DFT results

Within DFT (r2SCAN), LiCa₃O [Pm3̄m, #221] is found to have a net moment of 0.00 μB/atom.

Within DFT (r2SCAN), Ni₆Ir [I4/mmm, #139] is found to have a net moment of 0.72 μB/atom.

Within HSE12, MnGa₂Sn₆ [P6̄2m, #189] (remark: not the ground state) is found to have a net moment of 0.45 μB/atom.

Within r2SCAN+rVV10, MgInO(BO₃) [Pnma, #62] is found to have a net moment of 0.00 μB/atom.

Within r2SCAN+rVV10, AlSbTe [Pnma, #62] is found to have a net moment of 0.00 μB/atom.

MgTiFe₄ [F4̄3m, #216] was studied in DFT (r2SCAN), where its net moment equals 1.25 μB/atom.

Within DFT (r2SCAN), BaCoGaN₂ [P1, #1] is found to have a net moment of 0.00 μB/atom.

Mn2Al3 [P4132] was studied in DFT (r2SCAN), where its net moment equals 0.00 μB/atom.

Within r2SCAN+rVV10, C₁₀H₁₅Cl₂CrO [P1̄, #2] is found to have a net moment of 0.03 μB/atom.

Within DFT (r2SCAN), IrGaSi₆ [R3̄m, #166] is found to have a net moment of 0.00 μB/atom.

Ba₂OsBiO₆ [R3̄, #148] was studied in HISS (remark: not the ground state), where its net moment equals 0.30 μB/atom.

Within r2SCAN+U, Ba₂La₂CoW₂O₁₂ [R3̄m, #166] is found to have a net moment of 0.16 μB/atom. As measured, Ba2La2CoW2O12 (R-3) has a saturation moment per atom of 0.1105 μB (powder, 1.8 K, DC magnetisation).

Co₄PtPd₃ [R3m, #160] was studied in DFT-PBEsol, where its net moment equals 1.04 μB/atom.

Eu₃RuO₇ [Cmcm, #63] was studied in DFT (r2SCAN), where its net moment equals 0.00 μB/atom.

Within LDA (VWN), NbIrCo₄ [F4̄3m, #216] is found to have a net moment of 0.89 μB/atom.

Within r2SCAN+U+rVV10, RbMnRhCl6 [P312] is found to have a net moment of 0.56 μB/atom.

Within MS-PBEl, CoNiAgIr [Pmm2] (+0.5% uniaxial strain along [010]) is found to have a net moment of 0.84 μB/atom.

Ba₈AgN₂ [C2/m, #12] was studied in r2SCAN+rVV10, where its net moment equals 0.06 μB/atom.

Within DFT (r2SCAN), CaNiGa₃ [I4mm, #107] is found to have a net moment of 0.00 μB/atom.

Within hybrid DFT (HSE06), Ruddlesden–Popper Ba₃Zr₂O₇ is found to have a net moment of 0.00 μB/atom.

Mo₄Te₃ [P4/nmm, #129] was studied in r2SCAN+rVV10, where its net moment equals 0.00 μB/atom.

Within hybrid DFT (HSE06), BaMn₂O₃ [Immm, #71] is found to have a net moment of 0.00 μB/atom.

Ge2Si [P-62m] was studied in hybrid DFT (HSE06), where its net moment equals 0.00 μB/atom.

Within MVS, Ti₂MoNi [Fm3̄m, #225] (at the lattice parameters of Ti₂MoAl) is found to have a net moment of 0.00 μB/atom.